Laboratory data

[measured] NbCoSn (F-43m, Z = 4, polycrystal, X-ray powder diffraction): unit cell volume = 210.9 Å³, or 17.58 Å³ per atom
[measured] CoS (NiAs type, P63/mmc, 4 atoms per cell, 298 K): unit cell volume = 51.14 Å³, or 12.78 Å³ per atom
[measured] TlSr2CaCu2O7 (P4/mmm, Z = 1): unit cell volume = 174.3 Å³, or 13.41 Å³ per atom
[measured] Nd (hexagonal close-packed, P63/mmc, 4 atoms per cell, 293 K): unit cell volume = 136.7 Å³, or 34.19 Å³ per atom
[measured] PtMnSb (C1_b half-Heusler, F-43m, 12 atoms per cell, 298 K): unit cell volume = 238.4 Å³, or 19.87 Å³ per atom
[measured] OsOF5 (Pna21, Z = 4, 133 K, diffraction): unit cell volume = 386.1 Å³, or 13.79 Å³ per atom
[measured] Li11La12Fe3O28 (P4/mbm, Z = 2, diffraction): unit cell volume = 1314 Å³, or 12.17 Å³ per atom
[measured] ZrSiO4 (zircon, I41/amd, 24 atoms per cell, powder, synthetic, undoped, X-ray diffraction): unit cell volume = 260.8 Å³, or 10.87 Å³ per atom